Simulation summary

Ag₂RuF₆ in C2/m by r2SCAN shifted to the HSE06 gap -> computed energy difference ΔE (absorption onset minus band gap) 0.10 eV, optical absorption edge at 10 μm⁻¹ (direct transitions only) 3.42 eV, direct absorption coefficient at 589 nm 0.00 per μm, theoretical maximum power conversion efficiency of a 0.5 μm thick solar cell from direct absorption 6.4 %
Ti₅NbCo₆ in Immm by r²SCAN -> product of resistivity and electron mean free path along the least favourable axis 15.4 ×10⁻¹⁶ Ω m², transport spin polarization 15 %
Rb₃PO₄ in Pnma by HSE06 -> computed Eg (direct) 5.42 eV, computed energy gap including spin-orbit interaction 5.42 eV
NbB₂ in P3̄m1, tungsten at the niobium position, on 1 of 18 sublattice sites by LDA -> electronic density of states near the Fermi level (within about 0.4 eV) 0.352 states/eV per atom
Au2In2Sn in Cmcm by r²SCAN -> tin 5s occupation number per atom 1.6, DOS-weighted average of E − EF over occupied Sn 5s states -6.90 eV, tin 5p occupation number per atom 2.5, DOS-weighted average of E − EF over occupied Sn 5p states -3.23 eV
MgPt9Al2 in P4/mmm by r²SCAN -> volume-normalized absorption cross section of a small nanosphere in water (400–700 nm) 11 μm²/μm³, volume-normalized absorption cross section of a small nanosphere in water (700–1350 nm) 4.9 μm²/μm³
FePd₆Au in P4/mmm by r²SCAN -> maximum magnetic moment on an individual atom 3.56 μ_B, saturation magnetisation μ_0M_s 0.52 T, magnitude of the spin polarisation of the Fermi-level density of states 58 %, E(lowest non-FM order) − E(FM) 25 meV per magnetic atom
Cu2MgSiTe3S in Cm by r2SCAN+rVV10 -> band gap pressure coefficient 30.4 meV/GPa, computed bandgap volume deformation potential αV -1.83 eV, modulus of hydrostatic compression 60.1 GPa
L12 ZrPt₃ in Pm3̄m by HSE06 -> volume 16.1 Å³ per atom [measured: volume = 15.88 Å³/atom (diffraction)]
CaAg₂S₂ in I4₁/amd, lattice fixed to that of SrAg₂S₂ by r²SCAN -> computed minimum direct band gap 2.337 eV
Cs₂MgGeTe₂S₂ in P4̄2₁m by HSEsol -> net magnetization 0.00 μB per atom
Ba₃Pt₂Sb₃ in Cmcm by r2SCAN+rVV10 -> Ba 5d PDOS at EF (states/eV/Ba atom) 0.29, Pt 5d PDOS at EF (states/eV/Pt atom) 0.34, Sb 5s PDOS at EF (states/eV/Sb atom) 0.021, Sb 5p PDOS at EF (states/eV/Sb atom) 0.46